First-principles data

Al1 Ca1 N1 O1 (Pmc2$_1$) by MACE-MPA-0 (machine-learned potential) (remark: without LO-TO splitting) -> highest zone-center phonon frequency 676 cm⁻¹
CaTaWO6 (P42nm) by r2SCAN+U (remark: without LO-TO splitting) -> highest zone-center phonon frequency 870 cm⁻¹
Br6 Mg1 Sn1 (R$\bar{3}$) by PBEsol (remark: without LO-TO splitting) -> highest zone-center phonon frequency 226 cm⁻¹
Bi2 In1 S4 (Pbam) by MACE-MPA-0 (machine-learned potential) (remark: doubtful: it relaxed to a cell whose proportions differ from the given one's by over 8%; without LO-TO splitting) -> highest zone-center phonon frequency 253 cm⁻¹
Ba2 Lu2 O5 (P4/mmm) by MACE-MPA-0 (machine-learned potential) (remark: without LO-TO splitting) -> highest zone-center phonon frequency 691 cm⁻¹
Ca2 Pt4 Si3 Ta1 (P$\bar{4}$m2) by HSE06 (remark: without LO-TO splitting) -> highest zone-center phonon frequency 370 cm⁻¹
Ag1 F5 Sn1 (C2/c) by r2SCAN (remark: has imaginary modes; without LO-TO splitting) -> highest zone-center phonon frequency 607 cm⁻¹
ordered CdS$_{0.5}$Se$_{0.5}$ (I$\bar{4}$2d) by r2SCAN (remark: without LO-TO splitting) -> highest zone-center phonon frequency 275 cm⁻¹
Ba2 Se4 Si1 (P2$_1$/m) by r2SCAN+rVV10 (remark: without LO-TO splitting) -> highest zone-center phonon frequency 434 cm⁻¹
Mg3 P3 Y1 (P6$_3$/mmc) by r2SCAN (remark: has imaginary modes; without LO-TO splitting) -> highest zone-center phonon frequency 444 cm⁻¹
BaBe2Sb2 (I4/mmm) by MACE-MPA-0 (machine-learned potential) (remark: without LO-TO splitting) -> highest zone-center phonon frequency 439 cm⁻¹
mercuric selenide (Pnma), -0.75% biaxial strain in the (100) plane by rVV10 (remark: without LO-TO splitting) -> highest zone-center phonon frequency 182 cm⁻¹ [measured: unstrained HgSe (F-43m): highest zone-centre phonon = 133 cm⁻¹ (90 K, Raman scattering)]
palmierite-type barium orthovanadate, -1.5% biaxial strain in the (0001) plane, other dimensions held by r2SCAN (remark: without LO-TO splitting) -> highest zone-center phonon frequency 879 cm⁻¹
Nb1 Pd4 (I4/m), -1.5% biaxial strain in the (001) plane, other dimensions held by PET-OMat-S (machine-learned potential) (remark: without LO-TO splitting) -> highest zone-center phonon frequency 203 cm⁻¹
RbCsSc2Se4 (P-6m2) by PBEsol (remark: without LO-TO splitting) -> highest zone-center phonon frequency 284 cm⁻¹
As2TeSe6 (C2/m) by r2SCAN+rVV10 (remark: without LO-TO splitting) -> highest zone-center phonon frequency 270 cm⁻¹